Computed values

| Crystal | Symmetry | Functional | Mean atomic volume [Å^3/atom] | lab value |
|---|---|---|---|---|
| monoclinic GdBO$_3$ | P2$_1$ | r²SCAN+rVV10 | 11.6 | GdBO3 (P63/mmc): volume 12.60 Å³/atom (diffraction) |
| triclinic BaLaBiMnO$_6$ | P$\bar{1}$ | r²SCAN+U | 14.2 | - |
| vacancy-ordered double perovskite Cs2PtCl6 | - | PBEsol | 29.3 | volume 29.35 Å³/atom (diffraction) |
| tetragonal BPSe$_4$ | I$\bar{4}$ | PBE | 24.1 | - |
| trigonal KNaSO$_4$ | P3m1 | r2SCAN | 13.7 | volume 13.96 Å³/atom (diffraction) |
| SrMoN2 | P63/mmc | r2SCAN | 12.3 | - |
| Tl2MgCl4 | I4/mmm | r²SCAN+rVV10 | 27.1 | - |
| Pt4Al5Si3 | I-42m | r2SCAN | 16.5 | - |